{"compound": "ilmenite-type magnesium metasilicate", "system": "P = 3 GPa", "method": "GLLB-SC", "electron effective mass [electron masses]": 0.45}
{"compound": "rhombohedral germanium(II) telluride", "system": "(0001) biaxial strain, ε_∥ = +2%, ε_⊥ = 0", "method": "GGA-PBEsol", "calculated band gap [eV]": 0.51, "lab value": "unstrained GeTe (R3m): optical gap = 0.5 eV"}
{"compound": "Hf2Ti2AlN3", "space_group": "P-3m1", "system": "P = 4 GPa", "method": "GGA-PBEsol", "lattice constant a [Å]": 3.055, "lattice constant c [Å]": 23.82, "density [g/cm³]": 8.996, "mean distance to the nearest neighbour [Å]": 2.225, "shortest distance from Ti to its first shell of neighbours [Å]": 2.071, "longest distance from Ti to its first shell of neighbours [Å]": 2.141}
{"compound": "AlNbO3", "space_group": "P-6m2", "method": "r²SCAN", "magnetic moment [μB per atom]": 0.00}
{"compound": "sodium hexafluoronickelate(III) (Na3NiF6)", "space_group": "P21/c", "method": "r²SCAN+U", "density [g/cm³]": 3.38, "energy above competing phases [meV/atom]": -17}
{"compound": "PbNb5Se8", "space_group": "C2/m", "method": "r²SCAN, from the optical spectrum", "plasma energy of the free electrons [eV]": 1.82}
{"compound": "fcc strontium", "method": "GGA-PBE", "volume [Å³ per atom]": 54.8, "lab value": "volume = 56.32 Å³/atom (diffraction)"}
{"compound": "copper (Cu)", "space_group": "Fm-3m", "system": "+2% uniaxial strain parallel to [111]", "method": "r²SCAN", "resistivity times mean free path, ρλ (in the basal plane) [10⁻¹⁶ Ω m²]": 6.612, "resistivity times mean free path, ρλ (along c) [10⁻¹⁶ Ω m²]": 6.677, "energy relative to the unstrained cell [meV/atom]": 2.587, "uniaxial stress, positive in tension [GPa]": 3.967}
{"compound": "zinc-blende ZnS", "system": "(001) biaxial strain, ε_∥ = -3%, ε_⊥ = 0", "method": "GGA-PBEsol", "mean distance to the nearest neighbour [Å]": 2.271, "shortest distance from Zn to its first shell of neighbours [Å]": 2.271, "longest distance from Zn to its first shell of neighbours [Å]": 2.271}
{"compound": "hafnium zirconate (HfZrO4)", "space_group": "Pmmn", "method": "GGA-PBEsol", "volume [Å³ per atom]": 11.0}
{"compound": "Zn-doped GaSb (10^16.5 cm⁻³) grown at 700 °C with an anion share of 0.05", "method": "VASP (PBEsol)", "log10 of the holes per cm³": 19.73, "log10 of the compensating charge per cm³": 15.83, "log10 of the solubility per cm³": 20.57, "supersaturation [eV]": -1.07}
{"compound": "La3Th", "space_group": "I4/mmm", "method": "r²SCAN+rVV10", "formation energy [eV per atom]": 0.05}
{"compound": "LaRhSi", "space_group": "P213", "method": "r²SCAN", "volume [Å³ per atom]": 21.8}
{"compound": "discandium trisulfide (Sc2S3)", "space_group": "Fddd", "method": "r²SCAN", "density [g/cm³]": 2.89, "energy above competing phases [meV/atom]": -126, "cohesive energy [eV/atom]": 5.58, "lab value": "density = 2.89 g/cm³ (Sc2S3 type, orthorhombic, 298 K), cohesive energy = 5.71 eV per atom (heats of formation)"}
{"compound": "Ir3Ag", "space_group": "P4/mmm", "method": "PET-OMAD-S (machine-learned potential)", "shear modulus (Hill average) [GPa]": 129.6, "Young's modulus (Hill average) [GPa]": 332.8, "elastic constant C11 [GPa]": 522.6, "elastic constant C12 [GPa]": 126.8, "elastic constant C13 [GPa]": 175.0, "elastic constant C33 [GPa]": 340.7}
{"compound": "AlAs on In2PAs (ε = +0.5%) with cation-first stacking", "method": "GGA-PBEsol", "size of the barrier's strain [%]": 5.95}
{"compound": "Pd2GaSb", "space_group": "P-6m2", "system": "wavelength: 633, thickness: 10", "method": "r²SCAN", "chroma C*": 4, "share of sunlight that a flat surface absorbs [%]": 32, "transmittance of daylight through a film 10 nm thick [%]": 32, "width of the hyperbolic range of photon energy [eV]": 0.05, "contrast of the reflectance between polarisations at 633 nm [points]": 40, "mean absorption of a small sphere in water from 400 to 700 nm [μm² per μm³]": 17.0}
{"compound": "SnGeS2Se2", "space_group": "Pm", "method": "LDA", "calculated gap between filled and empty levels [eV]": 0.144}
{"compound": "Al3P2N", "space_group": "Imm2", "method": "TPSS", "volume [Å³ per atom]": 16.6}
{"compound": "LaPdIn", "space_group": "P-62m", "method": "r²SCAN with the coupling to phonons", "Sommerfeld coefficient γ in r2SCAN [mJ/(mol K²)]": 18.13}
{"compound": "Lu2Mo3Si4", "space_group": "P21/c", "method": "GGA-PBE", "shear modulus [GPa]": 102.1, "Young's modulus [GPa]": 253}
{"compound": "cubic rhenium(VI) oxide", "space_group": "Pm-3m", "method": "GGA-PBEsol", "lattice constant a [Å]": 3.767, "density [g/cm³]": 7.277, "mean distance to the nearest neighbour [Å]": 1.883, "shortest distance from Re to its first shell of neighbours [Å]": 1.883, "longest distance from Re to its first shell of neighbours [Å]": 1.883, "lab value": "a = 3.734 Å (simple cubic), density = 7.43 g/cm³"}
{"compound": "Cu2Al3", "space_group": "P-3m1", "system": "biaxial ε_∥ = -2%, (0001) plane", "method": "GGA-PBEsol", "volume [Å³ per atom]": 14.0}
{"compound": "InGaN2", "space_group": "P-4m2", "system": "under uniaxial strain of +2.4% in the [001] direction, other dimensions fixed", "method": "SevenNet-0 (machine-learned potential)", "energy relative to the unstrained cell [meV/atom]": 5.053, "uniaxial stress, positive in tension [GPa]": 4.824}